Simulation summary

hybrid DFT (HSE06) gives Ag$_{3}$Cl$_{6}$KNa$_{2}$ in C2/m a calculated bandgap energy of 3.94 eV.
r2SCANh gives Ba$_{7}$CrCu$_{16}$O$_{16}$ in I$\bar{4}$2m a calculated bandgap energy of 2.12 eV.
hybrid DFT (HSE06) gives P$_{2}$SeZr in Pm a calculated bandgap energy of 0.16 eV.
DFT (r2SCAN) predicts that MnO$_{4}$ in P2/m has a calculated bandgap energy of 0.00 eV.
hybrid DFT (HSE06) predicts that CClNa$_{3}$O$_{3}$ in R$\bar{3}$c has a calculated bandgap energy of 6.07 eV.
hybrid DFT (HSE06) gives B$_{2}$Ba$_{2}$NiO$_{6}$ in C2/m a calculated bandgap energy of 5.17 eV.
hybrid DFT (HSE06) gives BaCu2GeS4 in P3121 (at 1 GPa) a calculated bandgap energy of 2.46 eV. In experiments on BaCu2GeS4 (P3121) at ambient pressure, the band gap is 2.47 eV (powder).
hybrid DFT (HSE06) predicts that a (11$\bar{2}$0) slab of Ba$_{2}$NiRh in R3m (4.2 Å film) has a calculated bandgap energy of 0.00 eV.